Simulation summary

Ag1 Au1 O4 Sc2 (P2/c) was studied in HSE06 hybrid DFT, where its theoretical lowest direct bandgap equals 3.56 eV and its theoretical band gap with SOC equals 3.21 eV. C$_{22}$H$_{22}$Cl$_2$S$_2$ (P-1) was studied in HSE06 hybrid DFT, where its theoretical lowest direct bandgap equals 3.40 eV and its theoretical band gap with SOC equals 3.25 eV. Within r2SCAN+rVV10, C$_7$H$_6$ClNS (P-1) is found to have a theoretical lowest direct bandgap of 2.46 eV. Within r2SCAN meta-GGA, K1 Li1 S3 Zr1 (P2$_1$/m) is found to have a theoretical lowest direct bandgap of 1.89 eV. kesterite Cu2ZnGeS4 (I-4) was studied in HSE06 hybrid DFT, where its theoretical lowest direct bandgap equals 2.00 eV, its crystal density equals 4.31 g/cm^3 and its energy above the lowest-energy combination of other phases equals -19 meV/atom. Measurements on it find a band gap of 2.25 eV (single crystal, spectroscopic ellipsometry at room temperature). Measurements on Cu2ZnGeS4 (orthorhombic wurtz-stannite, Pmn21) find a density of 4.37 g/cm³ (observed). La2AgP2O (C2/m) was studied in HSE06 hybrid DFT, where its theoretical lowest direct bandgap equals 0.63 eV and its theoretical band gap with SOC equals 0.57 eV. Within r2SCANh, Bi2 Cl3 Cs3 I6 (P-3m1) (cell and ions relaxed in r2SCAN+rVV10) is found to have a theoretical lowest direct bandgap of 2.79 eV. Experiment gives Bi2 Cl3 Cs3 I6 (P-3m1) an optical gap of 2.07 eV. MgIrF6 (R-3) was studied in HSE06 hybrid DFT, where its theoretical lowest direct bandgap equals 2.19 eV. K2 P1 (R-3m) was studied in HSE06 hybrid DFT, where its theoretical lowest direct bandgap equals 0.88 eV and its theoretical band gap with SOC equals 0.67 eV. Within r2SCAN+rVV10, Cs6GaAs3 (P21/m) is found to have a theoretical lowest direct bandgap of 1.22 eV. Within HSE06 hybrid DFT, Sr2BiGaTe5 (Cmc21) is found to have a theoretical lowest direct bandgap of 1.28 eV, a theoretical band gap with SOC of 0.99 eV and a theoretical minimum direct band gap with spin-orbit coupling of 1.01 eV. Within r2SCAN+rVV10, Ag2 Cs2 S4 Sn1 (P4$_2$/mcm) is found to have a theoretical lowest direct bandgap of 1.83 eV and a theoretical band gap with SOC of 1.82 eV. In the lab, Ag2 Cs2 S4 Sn1 (orthorhombic) shows a band gap of 2.72 eV. Within HSE06 hybrid DFT, K2Ag2UTe4 (C2/m) is found to have a theoretical lowest direct bandgap of 1.30 eV. B3 Ce1 Cl1 H12 Li1 (I-43m) was studied in HSE06 hybrid DFT, where its theoretical lowest direct bandgap equals 4.58 eV. Ga1 O3 Sc1 (C2/c) was studied in HSE06 hybrid DFT, where its theoretical lowest direct bandgap equals 5.42 eV and its theoretical band gap with SOC equals 5.30 eV. (C$_2$H$_{10}$N$_2$)(C$_4$H$_2$O$_4$) (P-1) was studied in HSE06 hybrid DFT, where its theoretical lowest direct bandgap equals 4.81 eV and its theoretical band gap with SOC equals 4.68 eV. Within HSE06 hybrid DFT, LiLuMnO3 (Cmcm) is found to have a theoretical lowest direct bandgap of 2.98 eV. MgAlIO6 (P-31c) was studied in HSE06 hybrid DFT, where its theoretical lowest direct bandgap equals 4.83 eV, its theoretical band gap with SOC equals 4.73 eV and its theoretical minimum direct band gap with spin-orbit coupling equals 4.84 eV. rhombohedral Sb$_2$Se$_3$ was studied in HSE06 hybrid DFT, where its theoretical lowest direct bandgap equals 0.32 eV, its theoretical band gap with SOC equals 0.19 eV and its theoretical minimum direct band gap with spin-orbit coupling equals 0.19 eV. When Sb2Se3 (Pnma) is measured, the smallest direct gap is 1.22 eV. When Sb2Se3 (phase not stated) is measured, the band gap is 1.18 eV (direct). Within GW (G0W0@r2SCAN), Ba2 H6 Os1 (Fm-3m) is found to have a theoretical lowest direct bandgap of 3.77 eV, a spectral weight of the quasiparticle peak at the VBM of 0.76, a quasiparticle weight at the conduction band minimum of 0.82, a theoretical band gap with SOC of 3.26 eV and a theoretical minimum direct band gap with spin-orbit coupling of 3.57 eV. Al1 Co1 O6 Pa1 (P312) was studied in HSE06 hybrid DFT, where its theoretical lowest direct bandgap equals 2.89 eV and its theoretical band gap with SOC equals 2.78 eV. Al1 Fe1 H3 (Cmcm) was studied in r2SCAN+rVV10, where its theoretical lowest direct bandgap equals 0.32 eV. Within HSE06 hybrid DFT, Ag1 Ba2 F1 O2 (R-3m) is found to have a theoretical lowest direct bandgap of 4.13 eV and a theoretical band gap with SOC of 4.07 eV. Within HSE06 hybrid DFT, C13H14Br2Ti (C2/c) is found to have a theoretical lowest direct bandgap of 2.76 eV and a theoretical band gap with SOC of 2.76 eV. NaTiVS4 (Cm) was studied in r2SCAN meta-GGA, where its theoretical lowest direct bandgap equals 0.37 eV. NbVO5 (Pnma) was studied in HSE06 hybrid DFT, where its theoretical lowest direct bandgap equals 3.31 eV. PmCuMgSe3 (P21/m) was studied in r2SCAN meta-GGA (remark: 4f levels left out), where its theoretical lowest direct bandgap equals 0.88 eV. Cs3K3CaBr8 (R-3m) was studied in HSE06 hybrid DFT, where its theoretical lowest direct bandgap equals 5.58 eV, its theoretical band gap with SOC equals 5.41 eV and its theoretical minimum direct band gap with spin-orbit coupling equals 5.41 eV. Am$_2$(C$_2$O$_4$)$_3$·6H$_2$O (P-1) was studied in r2SCAN+rVV10, where its theoretical lowest direct bandgap equals 0.64 eV and its theoretical band gap with SOC equals 0.35 eV. Within HSE06 hybrid DFT, K2SrMgBr6 (P21/c) is found to have a theoretical lowest direct bandgap of 5.62 eV, a theoretical band gap with SOC of 5.45 eV and a theoretical minimum direct band gap with spin-orbit coupling of 5.45 eV. Within r2SCAN+rVV10, As4 Sn1 Sr3 (Pnma) is found to have a theoretical lowest direct bandgap of 0.89 eV and a theoretical band gap with SOC of 0.88 eV. Ag1 Rh1 S2 (P3m1) was studied in HSE06 hybrid DFT, where its theoretical lowest direct bandgap equals 1.84 eV and its theoretical band gap with SOC equals 1.50 eV.